DFT results

Q: What does r²SCAN+U give for Lu3NiCo2O9 (P212121)?
A: The volume is 10 Å³ per atom.

Task: estimate the r2SCAN result for trigonal NiCo₅Pd₂ (P3m1) (-3% isotropic strain within the (0001) plane).
Answer: theoretical E_g 0.0 eV

Q: What does Boltzmann equation in PET-MAD (on a structure that the potential relaxed and DFT didn't) give for trigonal CaMg₂Bi₂ (P-3m1) (temperature: 300)?
A: The average lattice thermal conductivity at room temperature from the Boltzmann transport equation with a machine-learned potential is 3.90 W/mK, the κ_L along the highest-κ_L direction (BTE, MLIP, 300 K) is 3.90 W/mK, the min. principal κ_L (300 K, BTE, MLIP) is 3.70 W/mK, the MLIP-based Boltzmann-transport lattice thermal conductivity anisotropy (highest/lowest direction) at room temperature is 1.05, the isotropic average of κ_l at room temperature in the absence of isotopic disorder (MLFF-based Boltzmann transport calculation) is 3.90 W/mK and the average phonon broadening relative to mode frequency at room temperature from the BTE with a machine-learning force field is 1.7 %.
As measured, it has a thermal conductivity of 2.9 W/(m K) (polycrystal, 302 K, less the electrons' part).

Task: estimate the PBEsol result for rhombohedral AlBNAs (R3m).
Answer: theoretical E_g 0.2 eV

Task: estimate the PBEsol result for ScInN2 (R3m) (at 10 GPa).
Answer: volumetric strain -6.023 %

Task: estimate the r2SCAN result for Cs3AgO (Pm-3m).
Answer: density ρ 4.31 g/cm^3, energy above the convex hull of competing phases 108 meV atom⁻¹ and cohesion energy 2.15 eV atom⁻¹

Task: estimate the rev-vdW-DF2 result for B2AsSb (P-4m2) (+1% biaxial strain in the (100) plane).
Answer: volume 16 Å³ per atom

Task: estimate the r²SCAN+D3 result for orthorhombic BiICl₂ (Pnma).
Answer: volume 35 Å³ per atom

Q: What does PBEsol give for rhombohedral YInN₂ (R-3m) (using the ScInN₂ cell parameters)?
A: The average nearest-neighbour interatomic distance is 2.273 Å and the ⟨d⟩ from the Y site to its 6 NNs is 2.302 Å.

Task: estimate the HSE06 result for tetragonal Cs₄OCl₂ (I4/mmm).
Answer: theoretical min. direct gap 1.71 eV

Q: What does r²SCAN+SOC give for hexagonal ReGa₂ (P6₃/mmc) (remark: doubtful: it includes the strain energy of another functional's geometry)?
A: The ΔH_f is 0.3 eV atom⁻¹.

Q: What does vdW-DF2 give for rhombohedral Ba₂NH (R-3m)?
A: The volume is 26 Å³ per atom.
Measurements on it find a volume of 23.97 Å³/atom (293 K, diffraction).

Q: What does PBEsol give for alpha-BeSO₄?
A: The volume is 12 Å³ per atom.
Experimentally, it has a volume of 11.59 Å³/atom (diffraction).

Task: estimate the r2SCAN result for the (011) orthorhombic AcAlSi surface (Imma).
Answer: E_vac − E_F 2.3 eV

Q: What does r2SCAN give for tetragonal Ba₂CuTcO₆ (I4/mmm)?
A: The density ρ is 6.67 g/cm^3, the cohesion energy is 5.23 eV atom⁻¹ and the DOS(E_F) is 0.45 per eV per atom.

Task: estimate the mBJ result for trigonal ZnSiN₂ (P3m1) (-1% isotropic strain within the (0001) plane).
Answer: conduction-band effective mass 0.31 mₑ

Task: estimate the r2SCAN result for hexagonal Li₃V₂B₆ (P-6m2).
Answer: B_0 81 GPa

Task: estimate the r2SCAN result for Ni(OH)2 (P-3m1).
Answer: magnetic moment per atom 0.0 μB per atom

Task: estimate the PBEsol result for m-ZrO₂.
Answer: density ρ 5.87 g/cm^3
When it is measured, the density is 5.73 g/cm³ (monoclinic, free from Hf).

Q: What does PBE give for rhombohedral BaCeO₂F₂ (R3m)?
A: The B_0 is 91 GPa.

Q: What does r2SCAN give for Ba2ZrPoO6 (Fm-3m)?
A: The ΔH_f is -2.7 eV atom⁻¹.

Task: estimate the r²SCAN+rVV10 result for cubic Cs₃TaTe₄ (I-43m).
Answer: density ρ 4.84 g/cm^3, energy above the convex hull of competing phases 62 meV atom⁻¹ and cohesion energy 3.57 eV atom⁻¹

Task: estimate the PBE+D3(BJ) result for 3C-SiC (F-43m) (+1% uniaxial strain along [110]).
Answer: directionally averaged hole effective mass (harmonic mean) 0.508 mₑ, E_strained − E_unstrained 1.487 meV atom⁻¹ and uniaxial normal stress (compression negative) 4.620 GPa
In the lab, unstrained SiC (3C, F-43m) shows a hole mass of 0.45 m_e.

Q: What does PBEsol on HSE06 bands+SOC give for cubic AlSb (+3% isotropic strain within the (110) plane)?
A: The electron mobility (directional average, 300 K) is 996.0 cm²/Vs, the 300 K electron mobility averaged within the strain plane is 1191 cm²/Vs, the electron drift mobility at room temperature, perpendicular to the strain plane is 605.2 cm²/Vs, the isotropically averaged hole mobility (T = 300 K) is 943.6 cm²/Vs, the mean in-plane hole mobility at room temperature (plane of strain) is 474.1 cm²/Vs and the hole mobility perpendicular to the strained plane at room temperature is 1883 cm²/Vs.
Experimentally, AlSb (F-43m) has a hole mobility of 450 cm²/(V s) (8.9e+14 carriers per cm³, 295 K, Hall mobility, room-temperature Hall measurement). Experimentally, unstrained AlSb (F-43m) has an electron mobility of 200 cm²/(V s) (298 K).